Computed values

Q: What does DFT (r2SCAN) give for tetragonal Er2Mg2Ru(1 0 1) (I4/mmm) (outermost layer a half-occupied layer of Ru, subsurface Mg)?
A: The direction-averaged surface stress (tensile positive) is 0.4 N/m.

Q: What does DFT-PBEsol give for monoclinic Ni2Si2TiW(1 0 0) (P21/m) (12.1-Å-thick slab)?
A: The surface energy γ is 2.94 J/m².

Q: What does PBEsol+DMFT at 600 K with a fixed double counting, paramagnetic give for Dy2IrGa3 (P63/mmc) (remark: 4f levels left out; 4f moments left out)?
A: The band gap of the paramagnetic state from DMFT is 0.0 eV, the mass enhancement m*/m from DFT+DMFT is 1.02, the DMFT Sommerfeld coefficient C_el/T per formula unit is 7.3 mJ/(mol K²), the instantaneous local moment (DFT+DMFT) is 1.312 Bohr magnetons and the long-lived local magnetic moment (DMFT) is 0.06 Bohr magnetons.

Task: estimate the DFT (r2SCAN) result for orthorhombic AuMg5Y6 (Cmmm).
Answer: 4d-projected electron count per Y site in the occupied bands 2.4, occupied Y 4d band center relative to the Fermi level -1.28 eV, 5d-projected electron count per Au site in the occupied bands 9.6 and occupied Au 5d band center relative to the Fermi level -4.84 eV

Q: What does an estimate of Ce³⁺'s light (PBEsol ΔSCF and a learned potential's force constants, scaled to measurement) give for triclinic Al17Gd8Lu4N3O45Si3 (P1) (site: Gd1)?
A: The predicted energy of the 5d–4f luminescence of Ce³⁺ is 1.80 eV.

Q: What does rVV10 give for tetragonal Mg2P4PbSi (I-4)?
A: The enthalpy of formation is -0.30 eV atom⁻¹.

Task: estimate the r²SCAN with spin–orbit coupling result for Li2PbZnO4 (P2/m).
Answer: magnitude of the valence-band spin splitting 0.00 meV, k-linear spin-splitting coefficient of the valence band 0.00 eV Å, conduction-band spin splitting Δ_c 0.00 meV and conduction-band spin-splitting constant α 0.00 eV Å

Task: estimate the DFT (r2SCAN) result for Zr3Zn2Al4 (C2/m).
Answer: modulus of elasticity in shear 86.3 GPa, Young's modulus 208 GPa, Poisson's ratio 0.20, ρ 5.37 g/cm^3, K 116 GPa and universal anisotropy index A^U 0.26

Task: estimate the DFT (r2SCAN) result for monoclinic Li3PSe3Te (Cm).
Answer: orientationally averaged effective hole mass (harmonic average) 1.103 m_e

Task: estimate the r²SCAN+SOC result for trigonal NbTaTi (P3m1).
Answer: DOS near E_F (about ±0.4 eV) 1.355 states/eV per atom

Q: What does WC give for tetragonal HfNb4Ta3 (P4/mmm)?
A: The DOS near E_F (about ±0.2 eV) is 1.558 states/eV per atom.

Q: What does DFT (r2SCAN) give for orthorhombic InY3 (Immm)?
A: The R at λ = 450 nm is 52 %, the R at λ = 550 nm is 52 %, the R at λ = 633 nm is 50 % and the R at λ = 650 nm is 49 %.

Task: estimate the PET-OMAD-S (machine-learned potential) result for monoclinic As3GaPSb3 (Cm).
Answer: V/N 26.0 Å³/atom

Q: What does r²SCAN0 give for triclinic Al2Cu4In2S6SeTe (P1)?
A: The calculated E_g (direct) is 2.786 eV.

Q: What does DFT (r2SCAN) give for orthorhombic HfIn2 (Pnma)?
A: The average interband dielectric loss factor ε″ over the 800–2500 nm band is 29.

Q: What does r²SCAN+rVV10 give for triclinic C12H13NO6 (P-1)?
A: The valence-band separation E_v1 − E_v2 is 0.35 eV.

Q: What does DFT (r2SCAN) give for triclinic Bi6CdNb3O18 (P1)?
A: The magnetization M is 0.04 μ_B/atom.

Task: estimate the SevenNet-l3i5 (machine-learned potential) result for Ta2CuAl (I4/mmm) (remark: without LO-TO splitting).
Answer: highest optical phonon frequency at Γ 356 cm⁻¹

Q: What does r²SCAN+U give for tetragonal Cr2O8PaSb (I-4m2)?
A: The depth of the other spin channel's band edge below the valence band maximum is 0.75 eV and the opposite-spin conduction band edge above the CBM is 0.87 eV.

Task: estimate the r²SCAN+rVV10 result for an ultrathin sheet of HfSe4Te.
Answer: E_vac − E_CBM 4.56 eV

Q: What does v2-sregTM give for tetragonal Cr3Rh4 (I4/mmm) (biaxially strained by -3% in the (001) plane)?
A: The DOS near E_F (about ±0.2 eV) is 0.950 states/eV per atom.

Q: What does DFT (r2SCAN) give for La2Cu2Ag (Cmmm)?
A: The interband imaginary permittivity ε″ at 0.5 eV is 74, the interband imaginary permittivity ε″ at 0.75 eV is 66, the interband imaginary permittivity ε″ at 1 eV is 46, the interband imaginary permittivity ε″ at 1.25 eV is 36, the interband imaginary permittivity ε″ at 1.5 eV is 19 and the interband imaginary permittivity ε″ at 2 eV is 9.1.

Task: estimate the PET-OMAD-S (machine-learned potential) result for orthorhombic MoPt (Pmma) (shear strain of +2.4% between the [010] and [001] directions) (remark: without LO-TO splitting).
Answer: highest optical phonon frequency at Γ 222 cm⁻¹

Q: What does hybrid DFT (HSE06) give for monoclinic LiNaSe2Zn(1 1 0) (C2/m) (15.2-Å-thick slab)?
A: The surface ionization energy is 5.73 eV.